| Formula | Symmetry | lab value | Method | Remark | Directionally averaged linear coefficient of thermal expansion (CTE) at 300 K [ppm/K] | Mean Gruneisen parameter ⟨γ⟩ (300 K) | C_p(300 K) [J/(mol K)] | Entropy S at T = 298.15 K [J/(mol K)] |
|---|---|---|---|---|---|---|---|---|
| intermetallic Hf2TiIr9 | P-3m1 | - | PBEsol | - | 6.541 | 2.266 | 295.9 | 420.0 |
| fcc La | - | La (P63/mmc): Grüneisen parameter = 0.7, standard entropy = 56.9 J/(mol K) (298.15 K, evaluated compilation); La (double hexagonal close packed, P63/mmc): heat capacity = 27.1 J/(mol K); La (hexagonal, P63/mmc): linear thermal expansion coefficient = 4.99 10⁻⁶/K (293 K) | PBEsol | - | 2.098 | 0.134 | 25.96 | 58.96 |
| hexagonal close-packed Ru | - | linear thermal expansion coefficient = 6.4 10⁻⁶/K (298 K), heat capacity = 24.1 J/(mol K) (293 K), standard entropy = 28.9 J/(mol K) (hcp, 298 K) | r2SCAN | - | 6.033 | 2.128 | 23.88 | 28.01 |
| Rb2HCl | P4/mmm | - | r2SCAN | - | 37.07 | 1.463 | 95.56 | 165.28 |
| B3 BeSe | - | - | PBEsol | - | 6.846 | 0.850 | 39.52 | 43.20 |
| intermetallic YTi2Al9 | P-3m1 | - | PET-OMAD-S (machine-learned potential) | - | 13.66 | 1.642 | 273.8 | 294.5 |
| wurtzite GaP | - | GaP (F-43m): Grüneisen parameter = 0.76 (high-temperature value, thermal expansion), heat capacity = 44.11 J/(mol K) (298.15 K); GaP (cubic, F-43m): linear thermal expansion coefficient = 5.3 10⁻⁶/K, standard entropy = 51 J/(mol K) | PBEsol | - | 4.549 | 0.623 | 43.76 | 53.04 |
| CsCl-type FeSi | - | FeSi (P213): linear thermal expansion coefficient = 13 10⁻⁶/K (298 K), heat capacity = 47.8 J/(mol K) (298.16 K), standard entropy = 11 cal/(mol K) (298 K) | r2SCAN | - | 8.381 | 2.006 | 42.10 | 36.76 |
| Li6H5F | C2/m | - | PBEsol | doubtful | 28.45 | 1.189 | 179.2 | 125.3 |
| scandium tin carbide (Sc3SnC) | Pm-3m | - | r2SCAN | - | 8.202 | 1.353 | 110.50 | 129.05 |
| LuRu | Pm-3m | - | PET-OMAD-S (machine-learned potential) | - | 9.925 | 1.728 | 49.18 | 79.74 |
| AlGa3O6 | Cm | - | PBEsol | - | 5.026 | 0.901 | 181.4 | 165.7 |
| rock-salt CsBr | - | CsBr (Pm-3m): heat capacity = 52.93 J/(mol K) (298 K), standard entropy = 113.1 J/(mol K) (298.15 K, evaluated compilation); CsBr (cubic, Pm-3m): linear thermal expansion coefficient = 48 10⁻⁶/K (single crystal); CsBr (phase not stated): Grüneisen parameter = 1.93 (at normal volume (V/V0 = 1)) | r2SCAN | - | 35.13 | 1.535 | 51.92 | 116.76 |
| hafnon (HfSiO4) | - | linear thermal expansion coefficient = 3.6 10⁻⁶/K (298 to 1573 K, XRD) | PET-OMAD-S (machine-learned potential) | - | 2.640 | 0.666 | 101.58 | 92.28 |
| GeC3 | Imm2 | - | r2SCAN | - | 2.693 | 0.876 | 50.40 | 34.672 |
| hcp Ca | P6_3/mmc | Ca (Fm-3m): Grüneisen parameter = 1.2; Ca (sII): standard entropy = 41.6 J/(mol K) (298.15 K); Ca (α (A1), Fm-3m): linear thermal expansion coefficient = 22 10⁻⁶/K (273 to 373 K); Ca (α, Fm-3m): heat capacity = 6.28 cal/(mol K) (298.16 K) | PET-OMAD-S (machine-learned potential) | - | 20.30 | 1.095 | 24.81 | 42.32 |
| GaB3P4 | Cm | - | PBEsol | - | 3.145 | 0.609 | 137.92 | 116.40 |
| intermetallic HfTi2Ir9 | P-3m1 | - | PET-OMAD-S (machine-learned potential) | - | 7.352 | 2.266 | 289.6 | 410.5 |
| strontium silicide (SrSi2) | P-3m1 | - | PBEsol | - | 11.43 | 1.135 | 68.70 | 87.33 |
| MgGeAs2 | I-42d | - | r2SCAN | - | 4.982 | 0.577 | 92.16 | 127.64 |
| zinc-blende CdSe | F-43m | CdSe (P63mc): linear thermal expansion coefficient = 3.8 10⁻⁶/K (300 K), heat capacity = 48.46 J/(mol K); CdSe (hexagonal, P63mc): standard entropy = 83.3 J/(mol K) (298 K) | PET-OMAD-S (machine-learned potential) | - | 3.205 | 0.347 | 48.20 | 86.52 |
| ruthenium hafnium silicide (Ru2HfSi) | P4/mmm | - | r2SCAN | - | 7.591 | 2.123 | 93.20 | 114.72 |
| rock-salt RbH | Fm-3m | - | PBEsol | doubtful | 37.51 | 1.127 | 40.60 | 62.86 |
| Sc6B2InSn | Fm-3m | - | PBEsol | - | 9.083 | 1.254 | 224.8 | 289.7 |